DFT results

Formula  Symmetry  Functional  Remark  Bulk modulus [GPa]  measured
Sr3Ni4Ga4  I-43m  DFT (r2SCAN)  -  75  -
LiMo6S8  R-3  DFT (r2SCAN)  -  71  -
MnCoAs2  Pmc21  DFT (r2SCAN)  -  88  -
SrMo5O8  P2_1/c  DFT (r2SCAN)  -  185  -
Cr4GeSe8  F-43m  DFT (r2SCAN)  -  54  -
Si(NH3)2F4·2NH3  Cmce  r2SCAN+rVV10  -  21  -
iron monogermanide  C2/m  DFT (r2SCAN)  -  110  FeGe (cubic B20, P213): bulk modulus = 130 GPa (295 K, high-pressure synchrotron powder diffraction)
Sr3NiIr2O9  P-3m1  r2SCAN+U  -  168  -
Co2NiSn  P4/mmm  SevenNet-l3i5 (machine-learned potential)  -  161  -
KRbCrH5  Pmmm  DFT (PBEsol)  not the ground state  21  -
C12H16BN6NaS3  P-1  r2SCAN+rVV10  -  13  -
YMn4Ga8  I4/mmm  DFT (r2SCAN)  -  78  -